Simulation summary

Ni3Rb2Se4 in Fmmm by HSE => theoretical band gap Eg 1.7 eV
Na3Al3(BO3)4 in I-43d by r²SCAN => volumetric mass density 2.07 g/cm3, energy relative to competing phases 32 meV atom⁻¹, cohesive energy (E_coh) 6.06 eV atom⁻¹
TaAlO4 in C2/m by HSE => theoretical Eg (direct) 6.11 eV
SnHfSe2Te2 in P2/m, 2D sheet, 1 ML by rVV10 => energy of cleavage 0.4 J/m^2
Ru2BaSb2 in I4/mmm by r2SCAN+rVV10 => ΔEf -0.5 eV atom⁻¹
Li2CuO2 in Immm by r²SCAN => maximum spin polarization of the current over all directions 0.0 %, maximum altermagnetic spin splitting 0.00 eV, average altermagnetic (AM) splitting of opposite-spin bands 0.000 eV
ZrIBr in Pnma by r2SCAN+rVV10 => total magnetic moment per atom 0.0 Bohr magnetons per atom
CdBaCs2Sb2 in Pmc2_1 by HSE => theoretical band gap Eg 0.8 eV
TiMgBi2O6 in I4mm by r2SCAN+rVV10 => total magnetic moment per atom 0.0 Bohr magnetons per atom
Sn4ZnPdY2 in P4/mmm by GGA-PBEsol => N(E) within ~0.2 eV of EF 0.429 states/eV per atom
LiTcO4 in Fd-3m by r²SCAN => volumetric mass density 3.49 g/cm3, energy relative to competing phases 51 meV atom⁻¹, cohesive energy (E_coh) 4.94 eV atom⁻¹
NbInF6 in R-3 by r2SCAN+rVV10 => cell volume per atom 15 Å³ per atom
NaRbO in P4/nmm, (001) surface by HSE06, with the vacuum from r2SCAN+rVV10 => surface HSE06-calculated ionization energy (IE) 2.10 eV, surface electron affinity (EA) from the HSE06 hybrid functional -1.72 eV
γ′-Co4N, AFM stacking of FM (111) layers by GGA-PBEsol => N(E) within ~0.4 eV of EF 1.681 states/eV per atom, largest single-site spin moment (m_max) 1.818 μ_B [observed: Co4N (Pm-3m): ordered moment = 1.48 μB (film, for Co, 300 K, XMCD)]
Bi3Tl2O4Br3 in P4/mmm by r2SCAN+rVV10 => shear modulus of elasticity 25 GPa, tensile modulus 64 GPa
Zr4CeN5 in R-3m by GGA-PBE => volumetric mass density 7.47 g/cm3, energy relative to competing phases -2 meV atom⁻¹, cohesive energy (E_coh) 7.26 eV atom⁻¹, N(EF) 0.48 per eV per atom